Within r2SCAN+rVV10, r-boron monosulfide is found to have an average second-order on-site IFC of B atoms of 308 N/m and an average second-order on-site IFC of S atoms of 264 N/m.
Within DFT (r2SCAN), GdSH in P4/nmm is found to have a net magnetization of 2.33 μ_B/atom.
TlNdSe2 in R-3m was studied in hybrid DFT (HSE06), where its thermoelectric power of the undoped crystal at 900 K equals 356 μV K⁻¹.
Within DFT (r2SCAN), In3Ga4Sn4 in Amm2 is found to have an average partial charge on indium by Bader partitioning of 0.14 e, an average partial charge on gallium by Bader partitioning of -0.09 e and an average partial charge on tin by Bader partitioning of -0.02 e.
ZrTa5 in Cmmm was studied in SevenNet-0 (machine-learned potential), where its softest optical mode frequency at q = 0 (negative if unstable) equals 54.29 cm⁻¹.
hexagonal chromium mononitride in P6<sub>3</sub>/mmc (-3% uniaxial strain along [1-100]) was studied in DFT-LDA, where its DOS within ~0.2 eV of E<sub>F</sub> equals 0.672 states/eV per atom.
Within DFT (r2SCAN), orthorhombic Ti<sub>6</sub>Pd<sub>5</sub>Zn in Cmmm is found to have a g(E<sub>F</sub>) of 0.84 per eV per atom.
orthorhombic Ti<sub>3</sub>Ag<sub>3</sub>Au in Amm2 was studied in MACE-MPA-0 (machine-learned potential), where its softest optical mode frequency at q = 0 (negative if unstable) equals 38.35 cm⁻¹.
orthorhombic Mg<sub>2</sub>GaVN<sub>4</sub> in Pmn2<sub>1</sub> was studied in DFT (r2SCAN), where its ΔE(VB1–VB2) equals 0.00 eV.
Within DFT (r2SCAN), CuHg2BSe4 in I-4 is found to have a root-mean-square displacement of Cu along one axis at 298 K of 0.134 Å, a root-mean-square displacement of Hg along one axis at 298 K of 0.163 Å, a root-mean-square displacement of B along one axis at 298 K of 0.098 Å and a root-mean-square displacement of Se along one axis at 298 K of 0.107 Å.
Within DFT (r2SCAN), orthorhombic Sc<sub>3</sub>Cu<sub>4</sub>Si<sub>4</sub> in Immm is found to have a compression modulus of 129 GPa.
Within DFT (r2SCAN), cubic MgTiPdPt in F-43m is found to have a DOS(E<sub>F</sub>) (with SOC) of 0.72 per eV per atom.
cubic strontium fluoride (on the r2SCAN structure) was studied in GLLB-SC, where its calculated direct band gap equals 12.92 eV.
hexagonal Au<sub>3</sub>Pd<sub>2</sub>In in P-6m2 was studied in MS-PBEl, where its formation energy per atom equals -0.12 eV per atom.
trigonal PbPdNpO<sub>6</sub> in P-31c was studied in DFT (r2SCAN), where its m*<sub>DOS</sub> (electrons) equals 5.8 mₑ, its conduction band effective density of states N<sub>c</sub> at room temperature equals 3.5e+20 cm⁻³, its energy offset of the next same-spin conduction band equals 0.00 eV, its hole effective mass equals 7.1 mₑ, its m<sub>dh</sub>* equals 6.7 mₑ and its valence-band effective DOS at room temperature equals 4.4e+20 cm⁻³.
Within a fit to the RPA's screening (on r2SCAN's bands), cubic Cs<sub>4</sub>PbSi<sub>3</sub> in P-43n is found to have a screening parameter μ of 1.06 Å⁻¹.
Within PET-OMAD-S (machine-learned potential), TiVMo2N2 in Imm2 is found to have a volume of 11.3 Å³ per atom.
Measurements on TiSe2 (1T, normal state (1x1x1), P-3m1) find a band gap of 0.08 eV (300 K, ARPES). Within hybrid DFT (HSE06), orthorhombic titanium diselenide in Pbcn is found to have a calculated bandgap energy of 0.54 eV.
trigonal VCrP<sub>2</sub> in P-3m1 was studied in DFT (r2SCAN), where its ε<sub>1</sub> at 633 nm equals 2.4 and its ε<sub>2</sub> at 633 nm equals 17.
Within DFT (r2SCAN), cubic calcium scandate in Fd-3m (at 300 K) is found to have a cubic anharmonic force as a percentage of the harmonic force at classical thermal displacements of 15, a 100 × τ<sub>4ph</sub>⁻¹/τ<sub>total</sub>⁻¹ for heat-carrying modes of 3 and a 100 × κ<sub>C</sub>/(κ<sub>P</sub> + κ<sub>C</sub>) of 6.
Within r2SCAN with HSE06 band edges, Mg on Al's site in chalcopyrite CuAlS2 in I-42d (in the growth that favours it most) is found to have an E<sub>f</sub>(q = 0, E<sub>F</sub> = E<sub>VBM</sub>) of 1.23 eV and an E<sub>f</sub>(q = -1, E<sub>F</sub> = E<sub>VBM</sub>) of 1.35 eV.
monoclinic MgZn<sub>2</sub>Hg<sub>3</sub>S<sub>5</sub>Se in Cm was studied in hybrid DFT (HSE06), where its calculated bandgap energy equals 1.38 eV.
Within r2SCAN with HSE06 band edges, P on Si's site in CaAlSiO4F in C2/c (in the growth that favours it most) is found to have an E<sub>f</sub>(q = +1, E<sub>F</sub> = E<sub>VBM</sub>) of -3.33 eV, an E<sub>f</sub>(q = 0, E<sub>F</sub> = E<sub>VBM</sub>) of 2.70 eV and an E<sub>f</sub>(q = -1, E<sub>F</sub> = E<sub>VBM</sub>) of 8.94 eV.
Within r2SCAN+rVV10, Sr4BiSbO in I4mm is found to have a volume of 30.9 Å³ per atom.
Ba4Fe2PtO10 in Cmce was studied in r2SCAN+U shifted to the HSE06 gap, where its refractive index for 589 nm light polarised parallel to the a-axis equals 1.79, its n (E ∥ b, λ = 589 nm) equals 2.72 and its index of refraction along c at a wavelength of 589 nm equals 1.87.
tetragonal TaPt in P4/mmm was studied in DFT (r2SCAN), where its EFG asymmetry parameter η at the Ta site equals 0.00.
Within r2SCAN + spin-orbit coupling, LiRhS2 in P-3m1 is found to have a r2SCAN band gap with spin-orbit coupling of 1.08 eV.
Within HISS, tetragonal CuAgZnGeS<sub>4</sub> in I-4 (+3.38% shear strain between [110] and [001]) is found to have a softest optical mode frequency at q = 0 (negative if unstable) of 65.31 cm⁻¹.
Within DFT (r2SCAN), a neutral Mg vacancy (5-fold site) in Mg3BN3 in P4/mmm (56-atom cell) is found to have a cell spin magnetic moment of 2 Bohr magnetons and a highest spin magnetic moment among all atomic sites of 0.390 Bohr magnetons.
Within r2SCAN+rVV10, hexagonal Eu(SH)Br in P6<sub>3</sub>mc is found to have a crystal density of 4.26 g/cm³, a signed distance to the hull of all other phases (positive above) of 76 meV per atom and an E<sub>coh</sub> of 3.82 eV per atom.
In the lab, SrSi2 (P4332) shows a volume of 23.26 Å³/atom (diffraction). cubic strontium disilicide in P4<sub>3</sub>32 was studied in DFT (r2SCAN), where its volume equals 23.4 Å³ per atom.
CmBrCl2 in Pm was studied in r2SCAN+rVV10, where its volume equals 26.0 Å³ per atom.